{"formula": "GdPd3", "sg": "Pm-3m, #221", "xc": "AM05", "remark": "in its own antiferromagnetic order", "magnetization M [Bohr magnetons per atom]": 0.00, "measured": "saturation moment per atom = 1.75 μB (cubic AuCu3 type, 1.8 K, isothermal magnetisation)"}
{"formula": "P6/mmm ZrB2(0001) on F-43m InP(111)B", "xc": "r2SCAN+rVV10", "minimum distance across the interface d_min [Å]": 2.55, "interface dipole Δ [eV]": -0.552}
{"formula": "NiRh2InB", "sg": "P4/mmm, #123", "xc": "DFT-r2SCAN", "remark": "metallic, and in good metals electrons carry most of the heat", "Pugh ratio (K/G)": 2.30, "longitudinal sound velocity [km s⁻¹]": 5.72, "vt [km s⁻¹]": 3.00, "Debye velocity [km s⁻¹]": 3.36, "Debye temperature TD [K]": 424, "theoretical minimum κL [W/mK]": 1.2}
{"formula": "La2NiRh", "sg": "Amm2", "xc": "DFT-r2SCAN", "mean net atomic charge of La from Bader analysis [e]": 1.22, "mean net atomic charge of Ni from Bader analysis [e]": -1.05, "mean net atomic charge of Rh from Bader analysis [e]": -1.40}
{"formula": "CaMnTeO6", "sg": "P312", "case": "(0001) surface, ending in half a plane of Ca over 3 O", "xc": "r2SCAN+U", "position of filled surface states above the valence band edge [eV]": 0.25, "direction-averaged surface stress (tensile positive) [N/m]": -1.4}
{"formula": "HfPt4Se10", "sg": "P-3m1, #164", "case": "neutral vacancy on the selenium sublattice (V_Se) (site 2 of 5), 45-atom supercell, referenced to the pure elements", "xc": "PET-OMAD-S (machine-learned potential)", "remark": "doubtful: it includes the strain energy of another functional's geometry", "energy of formation [eV]": 1.94}
{"formula": "Nb4Au", "sg": "Fmmm, #69", "xc": "DFT-r2SCAN", "remark": "with spin-orbit coupling", "formation energy with respect to competing phases [meV atom⁻¹]": 47}
{"formula": "AgFe(CO3)2", "sg": "R-3, #148", "case": "at T = 600 K", "xc": "r2SCAN+U", "median speed of heat-carrying phonons along the highest-κ direction [km s⁻¹]": 2.0, "median lifetime of heat-carrying phonons along the direction of highest thermal conductivity [ps]": 2.2}
{"formula": "Y8CoSn2", "sg": "C2/m, #12", "xc": "DFT-r2SCAN", "Y 4d projected DOS at the Fermi level (states/eV per Y atom)": 0.57, "Co 3d projected DOS at the Fermi level (states/eV per Co atom)": 0.11, "Sn 5s projected DOS at the Fermi level (states/eV per Sn atom)": 0.011, "Sn 5p projected DOS at the Fermi level (states/eV per Sn atom)": 0.19}
{"formula": "Sc5IrPt4", "sg": "P4/mmm, #123", "xc": "DFT-r2SCAN", "volume per atom [Å3/atom]": 17.5}
{"formula": "Au2ZnGa", "sg": "C2/c, #15", "xc": "DFT-r2SCAN", "volume per atom [Å3/atom]": 17.6}
{"formula": "Mg2TeSe", "sg": "P-4m2", "xc": "an independent-particle absorption spectrum (r2SCAN+rVV10, shifted to HSE06's gap)", "calculated absorption onset relative to the band gap [eV]": 0.21, "birefringence Δn at 589 nm": 0.023, "RI at 589 nm": 2.30}
{"formula": "Fe7Co2", "sg": "P-3m1, #164", "xc": "r2SCAN + SOC", "orbital magnetic moment of cobalt with spins along c [Bohr magnetons]": 0.067, "orbital magnetic moment of cobalt with spins along the a axis [Bohr magnetons]": 0.066}
{"formula": "LaCeN2I", "sg": "P21/m, #11", "xc": "DFT-HSE06", "calculated band gap [eV]": 2.62}
{"formula": "alpha-niobium dioxide", "sg": "I41/a, #88", "case": "vacancy on the oxygen sublattice (V_O), 16f (0.12, 0.01, 0.26), growth conditions giving the lowest defect formation energy", "xc": "r2SCAN with HSE06 band edges", "remark": "further charges may be stable; The perfect crystal gains by a distortion that a defect or a carrier set off in another calculation, so it is probably unstable at 0 K, and these numbers are for the undistorted form", "defect formation enthalpy with the Fermi energy at midgap [eV]": 1.90}
{"formula": "Ga6AlAs5Sb2", "sg": "R3m, #160", "case": "cadmium on the aluminum site (Cd_Al), site fraction 1/4", "xc": "DFT-HSE06", "remark": "doubtful", "net magnetic moment of the simulation cell (spin only) [Bohr magnetons]": 0.000, "largest atomic spin magnetic moment [Bohr magnetons]": 0.000}
{"formula": "CsVS3", "case": "(100)-oriented slab, roughly 10 angstroms thick, using the ordered phase's crystallographic axes, outermost sulfur atoms replaced by oxygen", "xc": "DFT-PBEsol", "ionization potential [eV]": 3.78}
{"formula": "KNa2TiCl6", "sg": "P1, #1", "xc": "r2SCAN+U+rVV10", "formation energy [eV/atom]": -2.03}
{"formula": "YPSe3S", "sg": "P-1, #2", "xc": "r2SCAN+rVV10 and r2SCAN", "dimensionless Fröhlich coupling strength for electrons": 1.15, "polaron binding energy E_pol (electron) [meV]": 31, "polaron effective mass m*p (electron) [mₑ]": 0.96, "average LO phonon energy [meV]": 27}
{"formula": "C2H12BI3N2", "sg": "P21/m, #11", "xc": "r2SCAN+rVV10 shifted to the HSE06 gap", "c-axis refractive index at 589 nm": 3.22, "RI (589 nm, ⊥ bc plane)": 1.73, "RI at 589 nm (along b)": 1.77}
{"formula": "LaPtZn", "sg": "P-6m2, #187", "xc": "DFT-r2SCAN", "number of 3d electrons per zinc atom in filled states": 9.9, "barycentre of the filled part of the Zn 3d band referenced to the Fermi energy [eV]": -7.45}
{"formula": "C17H14N2O3", "sg": "P-1, #2", "xc": "r2SCAN+rVV10", "mean net atomic charge of C from Bader analysis [e]": 0.24, "mean net atomic charge of H from Bader analysis [e]": 0.16, "mean net atomic charge of O from Bader analysis [e]": -1.24, "mean net atomic charge of N from Bader analysis [e]": -1.33}
{"formula": "Mn2AgZn9", "sg": "P4/mmm, #123", "xc": "DFT-r2SCAN", "mean Bader basin volume V_Bader of Mn [Å³]": 12.8, "mean Bader basin volume V_Bader of Ag [Å³]": 17.7, "mean Bader basin volume V_Bader of Zn [Å³]": 14.1}
{"formula": "vimsite (calcium metaborate dihydrate)", "xc": "DFT-r2SCAN", "elastic tensor component C44 [GPa]": 63.0, "elastic tensor component C55 [GPa]": 20.6, "elastic tensor component C66 [GPa]": 44.6, "elastic tensor component C15 [GPa]": -12.6, "elastic tensor component C25 [GPa]": -8.0, "elastic tensor component C35 [GPa]": 11.1}